Calculated properties

Compound	Space group	Case	Theory	Result	experiment
Ba4Pt2Au	I-42d	-	r2SCAN	theoretical band gap including spin-orbit coupling 0.00 eV	-
η-Ta2N3	Pnma	-	HSE06 with spin–orbit coupling	Seebeck coefficient at zero doping and T = 300 K 6 μV/K; Seebeck coefficient at zero doping and T = 600 K 11 μV/K; Seebeck coefficient at zero doping and T = 900 K 16 μV/K	-
Mg4AgCu	I422	-	r2SCAN+SOC	atomic volume 19 Å^3/atom	-
La2AuGaAl6	P4mm	-	r2SCAN	density of states at the Fermi energy 0.25 per eV per atom	-
HgW2S4	P-3m1	-	HSE06	theoretical minimum direct band gap 0.27 eV	-
Ti2NbAlC2	P63/mmc	-	PBEsol	magnetic moment per atom 0.0 μB/atom	-
CeYBr5	P21/m	-	r2SCAN+rVV10 shifted to the HSE06 gap	theoretical energy difference ΔE (absorption onset minus band gap) 0.40 eV; optical absorption edge at 10 μm⁻¹ (direct transitions only) 1.19 eV; direct contribution to the absorption coefficient at 589 nm 8.2 per μm; theoretical maximum power conversion efficiency of a 0.5 μm thick solar cell from direct absorption 16.7 %	-
CsRbTl2Br8	I-4	-	r2SCAN+rVV10	C11 17.9 GPa; C12 11.8 GPa; C13 10.1 GPa; C33 15.8 GPa; C44 4.9 GPa; C66 5.7 GPa	-
K2AuU2Se6	C2/m	-	r2SCAN+rVV10	abs(m_spin) on U (SOC) 1.56 μ_B	-
La8Cu2Ag	C2/m	on the lattice of La8Au2Ag	r2SCAN	mean nearest-neighbour distance 2.991 Å; mean Cu-site bond distance (CN = 7) 3.137 Å	-
KYFeCl6	P312	-	r2SCAN	cell length a 6.661 Å; unit-cell parameter c 6.813 Å; mass per unit volume 2.515 g cm⁻³; mean nearest-neighbour distance 2.579 Å	-
CaSc2Au2	P4/mbm	-	r2SCAN	real part ε1 of the complex permittivity for 633 nm light -7.9; imaginary part of the dielectric constant at a wavelength of 633 nm 12	-
Rb2KNaH4	Cmcm	-	r2SCAN	E_above_hull 65 meV atom⁻¹; cohesive energy Ec 1.80 eV/atom; mass per unit volume 2.02 g cm⁻³	-
Sr2TiO3F2	P4/nmm	-	GW (G0W0@r2SCAN)	theoretical Eg 4.7 eV	band gap 3.36 eV (powder, 295 K, diffuse reflectance)
CdZn5Te6	P-4m2	-	GW (G0W0@PBEsol)	theoretical lowest direct bandgap 1.915 eV	-
KMnCrCl5	C2/c	-	r2SCAN+U+rVV10	magnetic moment per atom 0.1 μB/atom	-